First-principles data

At the r2SCAN level, Cu2SSe3SnZn (space group No. 8) (remark: without LO-TO splitting) shows a top zone-centre optical mode of 309 cm⁻¹.
At the PET-OMat-S (machine-learned potential) level, Mo3N6WZr2 (space group No. 149) (remark: without LO-TO splitting) shows a top zone-centre optical mode of 554 cm⁻¹.
At the r²SCAN+rVV10 level, AgAlIn4Te8 (space group No. 111) (remark: without LO-TO splitting) shows a top zone-centre optical mode of 312 cm⁻¹.
According to HSE06, InTe (space group No. 225) (-2% strain applied along the [111] axis) (remark: without LO-TO splitting) has a top zone-centre optical mode of 83 cm⁻¹.
At the SevenNet-l3i5 (machine-learned potential) level, AgCo5Al6 (space group Cmmm) (remark: without LO-TO splitting) shows a top zone-centre optical mode of 338 cm⁻¹.
At the PBEsol level, Al3InSb4 (space group No. 156) (under biaxial strain of +1% in the (11-20) plane) (remark: without LO-TO splitting) shows a top zone-centre optical mode of 314 cm⁻¹.
At the PET-OMAD-S (machine-learned potential) level, Zn5Sc3 (space group Cmmm) (remark: without LO-TO splitting) shows a top zone-centre optical mode of 248 cm⁻¹.
At the PBEsol level, SrGeBr6 (space group Fm-3m) (remark: without LO-TO splitting) shows a top zone-centre optical mode of 208 cm⁻¹.
At the MACE-MPA-0 (machine-learned potential) level, Ca3GeO (space group No. 74) (remark: without LO-TO splitting) shows a top zone-centre optical mode of 337 cm⁻¹.
According to PBEsol, VMnIn2 (space group F-43m) (remark: doubtful; without LO-TO splitting) has a top zone-centre optical mode of 178 cm⁻¹.
At the r²SCAN+rVV10 level, Au3Bi4Pr3 (space group No. 220) (remark: without LO-TO splitting) shows a top zone-centre optical mode of 138 cm⁻¹.
At the PET-OMAD-S (machine-learned potential) level, Zn3PdAg (space group C2/c) (remark: without LO-TO splitting) shows a top zone-centre optical mode of 218 cm⁻¹.
At the r2SCAN level, AsScSeZn (space group No. 160) (remark: without LO-TO splitting) shows a top zone-centre optical mode of 274 cm⁻¹.
According to r2SCAN, MgS4Zn3 (space group No. 121) (remark: without LO-TO splitting) has a top zone-centre optical mode of 369 cm⁻¹.
According to r²SCAN+rVV10, BeTe2Zn (space group No. 31) (remark: without LO-TO splitting) has a top zone-centre optical mode of 486 cm⁻¹.
According to r2SCAN, CaF4Pd (space group No. 14) (remark: has imaginary modes; without LO-TO splitting) has a top zone-centre optical mode of 418 cm⁻¹.
According to r2SCAN, Al2CoMn (space group No. 123) (remark: without LO-TO splitting) has a top zone-centre optical mode of 351 cm⁻¹.
At the PET-MAD-S 1.6 (machine-learned potential) level, AlN5Sc3Y (space group No. 107) (remark: without LO-TO splitting) shows a top zone-centre optical mode of 801 cm⁻¹.
At the r2SCAN level, B8 AlAs (remark: without LO-TO splitting) shows a top zone-centre optical mode of 410 cm⁻¹. Experimentally, AlAs (zinc blende, F-43m) has a highest zone-centre phonon of 363 cm⁻¹ (Raman).
According to PET-OMat-S (machine-learned potential), Fe6Ga6Mn (space group No. 71) (remark: without LO-TO splitting) has a top zone-centre optical mode of 303 cm⁻¹.
At the LDA level, AgBS2 (space group No. 15) (remark: without LO-TO splitting) shows a top zone-centre optical mode of 812 cm⁻¹.
At the PBEsol level, AlNbNi2 (space group No. 123) (remark: without LO-TO splitting) shows a top zone-centre optical mode of 329 cm⁻¹.
At the r2SCAN level, Mg3N3W (space group No. 63) (remark: without LO-TO splitting) shows a top zone-centre optical mode of 812 cm⁻¹.
According to SevenNet-0 (machine-learned potential), GeMgPb2S4 (space group No. 25) (remark: without LO-TO splitting) has a top zone-centre optical mode of 258 cm⁻¹.